Computed values

Within r²SCAN, MnCo₃ (space group P4/mmm) is found to have a volume-specific absorption cross-section σ_abs/V of a small sphere in H₂O (400–700 nm) of 14 μm²/μm³ and a volume-specific absorption cross-section σ_abs/V of a small sphere in H₂O (700–1350 nm) of 4.9 μm²/μm³.
Within r2SCAN with HSE06 band edges, the point defect N_S in PbFCl-type NdSF (growth conditions giving the lowest defect formation energy) (remark: further charges may be stable) is found to have a formation energy at the VBM for charge state +3 of 0.75 eV, a formation energy at the VBM for charge state +2 of 0.38 eV, a formation energy at the VBM for charge state +1 of 1.34 eV, a formation energy at the VBM for charge state 0 of 2.22 eV and a formation energy at the VBM for charge state -1 of 3.43 eV.
TaRu5 (space group Cmmm) was studied in r²SCAN, where its volumetric mass density equals 13.32 g/cm3, its mean nearest-neighbor separation equals 2.639 Å, its lattice parameter along the a axis equals 3.824 Å, its unit-cell edge length b equals 11.76 Å, its lattice parameter c equals 3.807 Å and its average Ru-site bond length (12 nearest neighbors) equals 2.715 Å.
Within HSE06, Ag₂S (space group Cmcm) (remark: doubtful: it relaxed to a cell whose proportions differ from the given one's by over 8%) is found to have a computed minimum direct energy gap of 1.914 eV. As measured, Ag2S (P21/c) has a band gap of 1.0 eV (diffuse reflectance spectroscopy).